We ran r²SCAN on alpha-Ce₂S₃ (at 600 K) and found that its phononic part of the thermal conductivity for heat flow along the crystallographic a axis is 1.1 W m⁻¹ K⁻¹, its b-axis lattice thermal conductivity is 1.7 W m⁻¹ K⁻¹ and its lattice thermal conductivity along [001] is 0.98 W m⁻¹ K⁻¹. When melilite-type Ba₂MnGe₂O₇ (at 300 K) is calculated with r²SCAN+U, the phononic part of the thermal conductivity for heat flow along the crystallographic a axis is 2.0 W m⁻¹ K⁻¹, the b-axis lattice thermal conductivity is 2.0 W m⁻¹ K⁻¹ and the lattice thermal conductivity along [001] is 1.6 W m⁻¹ K⁻¹. When FeRuP₄ (space group P2/m) (at 600 K) is calculated with r²SCAN, the phononic part of the thermal conductivity for heat flow along the crystallographic a axis is 20 W m⁻¹ K⁻¹, the b-axis lattice thermal conductivity is 23 W m⁻¹ K⁻¹ and the lattice thermal conductivity along [001] is 19 W m⁻¹ K⁻¹. We ran r²SCAN on huntite-type GdAl₃(BO₃)₄ (at 600 K) and found that its lattice heat conductivity is 5.3 W m⁻¹ K⁻¹, its phonon thermal conductivity of the isotopically pure crystal is 5.3 W m⁻¹ K⁻¹, its phonon thermal conductivity κph in grains of size 100 nm is 4.7 W m⁻¹ K⁻¹, its lattice thermal diffusivity is 1.4 mm²/s, its isochoric heat capacity per unit volume is 3.78 MJ/(m³ K) and its heat-capacity-weighted anharmonic phonon linewidth as a percentage of frequency is 2.4. We ran r²SCAN+rVV10 on Sr3In2P4 (space group Pnnm) (at 600 K) and found that its lattice heat conductivity is 1.5 W m⁻¹ K⁻¹, its phonon thermal conductivity of the isotopically pure crystal is 1.5 W m⁻¹ K⁻¹, its phonon thermal conductivity κph in grains of size 100 nm is 1.1 W m⁻¹ K⁻¹, its lattice thermal diffusivity is 0.95 mm²/s, its isochoric heat capacity per unit volume is 1.53 MJ/(m³ K) and its heat-capacity-weighted anharmonic phonon linewidth as a percentage of frequency is 3.6. We ran r²SCAN on Gd₄Zr₃O₁₂ (space group P1̄) (at 300 K) and found that its phononic part of the thermal conductivity for heat flow along the crystallographic a axis is 3.1 W m⁻¹ K⁻¹, its b-axis lattice thermal conductivity is 3.0 W m⁻¹ K⁻¹ and its lattice thermal conductivity along [001] is 2.3 W m⁻¹ K⁻¹. We ran r²SCAN on EuCO3 (space group Pnma) (at 300 K) and found that its lattice heat conductivity is 2.7 W m⁻¹ K⁻¹, its phonon thermal conductivity of the isotopically pure crystal is 2.8 W m⁻¹ K⁻¹, its phonon thermal conductivity κph in grains of size 100 nm is 2.0 W m⁻¹ K⁻¹, its lattice thermal diffusivity is 1.2 mm²/s and its isochoric heat capacity per unit volume is 2.14 MJ/(m³ K). When Ag₂BeSiSe₄ (space group I4̄) (at 300 K) is calculated with r²SCAN, the phononic part of the thermal conductivity for heat flow along the crystallographic a axis is 0.89 W m⁻¹ K⁻¹, the b-axis lattice thermal conductivity is 0.89 W m⁻¹ K⁻¹ and the lattice thermal conductivity along [001] is 0.65 W m⁻¹ K⁻¹. When tetragonal WSi2 (space group I4/mmm) (at 600 K) is calculated with r²SCAN (remark: metallic, and in good metals electrons carry most of the heat; by r2SCAN, their part is 71 W/(m K) at 300 K; the lattice part leaves out scattering by electrons, so may be too high), the lattice heat conductivity is 14 W m⁻¹ K⁻¹, the phonon thermal conductivity of the isotopically pure crystal is 14 W m⁻¹ K⁻¹, the phonon thermal conductivity κph in grains of size 100 nm is 10 W m⁻¹ K⁻¹, the lattice thermal diffusivity is 4.8 mm²/s, the isochoric heat capacity per unit volume is 2.96 MJ/(m³ K) and the heat-capacity-weighted anharmonic phonon linewidth as a percentage of frequency is 1.0. We ran r²SCAN on Cr₅Ge₃ (space group I4/mcm) (at 300 K) (remark: metallic, and in good metals electrons carry most of the heat; the lattice part leaves out scattering by electrons, so may be too high) and found that its lattice heat conductivity is 2.7 W m⁻¹ K⁻¹, its phonon thermal conductivity of the isotopically pure crystal is 2.7 W m⁻¹ K⁻¹, its phonon thermal conductivity κph in grains of size 100 nm is 2.3 W m⁻¹ K⁻¹, its lattice thermal diffusivity is 1.0 mm²/s, its isochoric heat capacity per unit volume is 2.66 MJ/(m³ K) and its heat-capacity-weighted anharmonic phonon linewidth as a percentage of frequency is 2.6. When LiRhS₂ (space group P3̄m1) (at 300 K) is calculated with r²SCAN, the phononic part of the thermal conductivity for heat flow along the crystallographic a axis is 15 W m⁻¹ K⁻¹, the b-axis lattice thermal conductivity is 15 W m⁻¹ K⁻¹ and the lattice thermal conductivity along [001] is 1.8 W m⁻¹ K⁻¹. When ZnSe (space group R3m) (at 300 K) is calculated with r²SCAN, the phononic part of the thermal conductivity for heat flow along the crystallographic a axis is 16 W m⁻¹ K⁻¹, the b-axis lattice thermal conductivity is 16 W m⁻¹ K⁻¹ and the lattice thermal conductivity along [001] is 14 W m⁻¹ K⁻¹. Experiment gives ZnSe (F-43m) a thermal conductivity of 17.68 W/(m K) (295 K, photopyroelectric diffusivity and effusivity). Experiment gives ZnSe (cubic, F-43m) a thermal conductivity of 18 W/(m K) (single crystal). When EuI₂ (space group P2₁/c) (at 300 K) is calculated with r²SCAN+rVV10, the lattice heat conductivity is 0.68 W m⁻¹ K⁻¹, the phonon thermal conductivity of the isotopically pure crystal is 0.68 W m⁻¹ K⁻¹, the phonon thermal conductivity κph in grains of size 100 nm is 0.57 W m⁻¹ K⁻¹, the lattice thermal diffusivity is 0.66 mm²/s, the isochoric heat capacity per unit volume is 1.03 MJ/(m³ K) and the heat-capacity-weighted anharmonic phonon linewidth as a percentage of frequency is 3.6. When Sr₂PtSbO₆ (space group C2/m) (at 300 K) is calculated with r²SCAN, the phononic part of the thermal conductivity for heat flow along the crystallographic a axis is 4.3 W m⁻¹ K⁻¹, the b-axis lattice thermal conductivity is 5.3 W m⁻¹ K⁻¹ and the lattice thermal conductivity along [001] is 6.6 W m⁻¹ K⁻¹. We ran r²SCAN on Sr2SnO4 (space group Pbam) (at 300 K) and found that its lattice heat conductivity is 9.0 W m⁻¹ K⁻¹, its phonon thermal conductivity of the isotopically pure crystal is 9.1 W m⁻¹ K⁻¹, its phonon thermal conductivity κph in grains of size 100 nm is 5.5 W m⁻¹ K⁻¹, its lattice thermal diffusivity is 3.9 mm²/s, its isochoric heat capacity per unit volume is 2.32 MJ/(m³ K) and its heat-capacity-weighted anharmonic phonon linewidth as a percentage of frequency is 2.1. When K₂ZrGe₂O₇ (space group C2/c) (at 300 K) is calculated with r²SCAN, the lattice heat conductivity is 2.1 W m⁻¹ K⁻¹, the phonon thermal conductivity of the isotopically pure crystal is 2.1 W m⁻¹ K⁻¹, the phonon thermal conductivity κph in grains of size 100 nm is 1.9 W m⁻¹ K⁻¹, the lattice thermal diffusivity is 0.95 mm²/s, the isochoric heat capacity per unit volume is 2.22 MJ/(m³ K) and the heat-capacity-weighted anharmonic phonon linewidth as a percentage of frequency is 3.1. We ran r²SCAN on Ca₂PdNbO₆ (space group P2₁/m) (at 600 K) and found that its lattice heat conductivity is 2.9 W m⁻¹ K⁻¹, its phonon thermal conductivity of the isotopically pure crystal is 2.9 W m⁻¹ K⁻¹, its phonon thermal conductivity κph in grains of size 100 nm is 2.5 W m⁻¹ K⁻¹, its lattice thermal diffusivity is 0.89 mm²/s, its isochoric heat capacity per unit volume is 3.22 MJ/(m³ K) and its heat-capacity-weighted anharmonic phonon linewidth as a percentage of frequency is 5.1. We ran r²SCAN on SrLa₂Ta₂N₆ (space group I4/mmm) (at 300 K) and found that its lattice heat conductivity is 5.2 W m⁻¹ K⁻¹, its phonon thermal conductivity of the isotopically pure crystal is 5.2 W m⁻¹ K⁻¹, its phonon thermal conductivity κph in grains of size 100 nm is 4.2 W m⁻¹ K⁻¹, its lattice thermal diffusivity is 2.4 mm²/s, its isochoric heat capacity per unit volume is 2.17 MJ/(m³ K) and its heat-capacity-weighted anharmonic phonon linewidth as a percentage of frequency is 2.4. We ran r²SCAN on AlVMoO₇ (space group Pnma) (at 600 K) and found that its lattice heat conductivity is 1.8 W m⁻¹ K⁻¹, its phonon thermal conductivity of the isotopically pure crystal is 1.8 W m⁻¹ K⁻¹, its phonon thermal conductivity κph in grains of size 100 nm is 1.8 W m⁻¹ K⁻¹, its lattice thermal diffusivity is 0.70 mm²/s, its isochoric heat capacity per unit volume is 2.62 MJ/(m³ K) and its heat-capacity-weighted anharmonic phonon linewidth as a percentage of frequency is 6.9. When BaAu₂GeSe₃S (space group P1) (at 300 K) is calculated with r²SCAN+rVV10, the phononic part of the thermal conductivity for heat flow along the crystallographic a axis is 1.4 W m⁻¹ K⁻¹, the b-axis lattice thermal conductivity is 0.84 W m⁻¹ K⁻¹ and the lattice thermal conductivity along [001] is 0.90 W m⁻¹ K⁻¹. When SrCaPb (space group Pnma) (at 300 K) is calculated with r²SCAN, the lattice heat conductivity is 1.4 W m⁻¹ K⁻¹, the phonon thermal conductivity of the isotopically pure crystal is 1.4 W m⁻¹ K⁻¹, the phonon thermal conductivity κph in grains of size 100 nm is 1.0 W m⁻¹ K⁻¹, the lattice thermal diffusivity is 1.2 mm²/s, the isochoric heat capacity per unit volume is 1.13 MJ/(m³ K) and the heat-capacity-weighted anharmonic phonon linewidth as a percentage of frequency is 1.6. We ran r²SCAN on Ni2GaSeS2 (space group P1) (at 600 K) and found that its phononic part of the thermal conductivity for heat flow along the crystallographic a axis is 1.8 W m⁻¹ K⁻¹, its b-axis lattice thermal conductivity is 1.7 W m⁻¹ K⁻¹ and its lattice thermal conductivity along [001] is 1.8 W m⁻¹ K⁻¹. When ZrSiTe4 (space group Cmc21) (at 600 K) is calculated with r²SCAN+rVV10, the lattice heat conductivity is 2.1 W m⁻¹ K⁻¹, the phonon thermal conductivity of the isotopically pure crystal is 2.1 W m⁻¹ K⁻¹, the phonon thermal conductivity κph in grains of size 100 nm is 1.5 W m⁻¹ K⁻¹, the lattice thermal diffusivity is 1.5 mm²/s, the isochoric heat capacity per unit volume is 1.40 MJ/(m³ K) and the heat-capacity-weighted anharmonic phonon linewidth as a percentage of frequency is 2.8. When layered perovskite Ca₂Nb₂O₇ (space group P2₁) (at 300 K) is calculated with r²SCAN, the lattice heat conductivity is 2.4 W m⁻¹ K⁻¹, the phonon thermal conductivity of the isotopically pure crystal is 2.4 W m⁻¹ K⁻¹, the phonon thermal conductivity κph in grains of size 100 nm is 2.0 W m⁻¹ K⁻¹, the lattice thermal diffusivity is 0.95 mm²/s, the isochoric heat capacity per unit volume is 2.52 MJ/(m³ K) and the heat-capacity-weighted anharmonic phonon linewidth as a percentage of frequency is 2.9. When Ba₄SeS₃ (space group P2/m) (at 600 K) is calculated with r²SCAN+rVV10, the lattice heat conductivity is 1.9 W m⁻¹ K⁻¹, the phonon thermal conductivity of the isotopically pure crystal is 1.9 W m⁻¹ K⁻¹, the phonon thermal conductivity κph in grains of size 100 nm is 1.4 W m⁻¹ K⁻¹, the lattice thermal diffusivity is 1.5 mm²/s, the isochoric heat capacity per unit volume is 1.24 MJ/(m³ K) and the heat-capacity-weighted anharmonic phonon linewidth as a percentage of frequency is 5.4. When SD-Li₂PO₂N (at 600 K) is calculated with r²SCAN, the lattice heat conductivity is 8.3 W m⁻¹ K⁻¹, the phonon thermal conductivity of the isotopically pure crystal is 8.3 W m⁻¹ K⁻¹, the phonon thermal conductivity κph in grains of size 100 nm is 6.5 W m⁻¹ K⁻¹, the lattice thermal diffusivity is 2.2 mm²/s, the isochoric heat capacity per unit volume is 3.75 MJ/(m³ K) and the heat-capacity-weighted anharmonic phonon linewidth as a percentage of frequency is 2.6. When ZnCrRhO4 (space group Imma) (at 300 K) is calculated with r²SCAN+U, the lattice heat conductivity is 50 W m⁻¹ K⁻¹, the phonon thermal conductivity of the isotopically pure crystal is 51 W m⁻¹ K⁻¹, the phonon thermal conductivity κph in grains of size 100 nm is 17 W m⁻¹ K⁻¹, the lattice thermal diffusivity is 17 mm²/s, the isochoric heat capacity per unit volume is 2.85 MJ/(m³ K) and the heat-capacity-weighted anharmonic phonon linewidth as a percentage of frequency is 0.43. We ran r²SCAN on titanite-type CaAlSiO₄F (at 600 K) and found that its phononic part of the thermal conductivity for heat flow along the crystallographic a axis is 4.3 W m⁻¹ K⁻¹, its b-axis lattice thermal conductivity is 4.1 W m⁻¹ K⁻¹ and its lattice thermal conductivity along [001] is 3.2 W m⁻¹ K⁻¹. We ran r²SCAN on Cu₂CdSnSe₃S (space group Cm) (at 300 K) and found that its phononic part of the thermal conductivity for heat flow along the crystallographic a axis is 5.4 W m⁻¹ K⁻¹, its b-axis lattice thermal conductivity is 4.8 W m⁻¹ K⁻¹ and its lattice thermal conductivity along [001] is 4.9 W m⁻¹ K⁻¹. We ran r²SCAN+rVV10 on BiMgO₂F (space group P4mm) (at 600 K) and found that its lattice heat conductivity is 3.5 W m⁻¹ K⁻¹, its phonon thermal conductivity of the isotopically pure crystal is 3.5 W m⁻¹ K⁻¹, its phonon thermal conductivity κph in grains of size 100 nm is 2.5 W m⁻¹ K⁻¹, its lattice thermal diffusivity is 1.2 mm²/s, its isochoric heat capacity per unit volume is 2.81 MJ/(m³ K) and its heat-capacity-weighted anharmonic phonon linewidth as a percentage of frequency is 7.7. We ran r²SCAN on ScIn₂AlO₆ (space group R3) (at 300 K) and found that its lattice heat conductivity is 11 W m⁻¹ K⁻¹, its phonon thermal conductivity of the isotopically pure crystal is 11 W m⁻¹ K⁻¹, its phonon thermal conductivity κph in grains of size 100 nm is 5.6 W m⁻¹ K⁻¹, its lattice thermal diffusivity is 4.0 mm²/s, its isochoric heat capacity per unit volume is 2.79 MJ/(m³ K) and its heat-capacity-weighted anharmonic phonon linewidth as a percentage of frequency is 1.7. When MgZrSe₃ (space group P2₁/m) (at 300 K) is calculated with r²SCAN+rVV10, the phononic part of the thermal conductivity for heat flow along the crystallographic a axis is 1.6 W m⁻¹ K⁻¹, the b-axis lattice thermal conductivity is 3.4 W m⁻¹ K⁻¹ and the lattice thermal conductivity along [001] is 2.3 W m⁻¹ K⁻¹.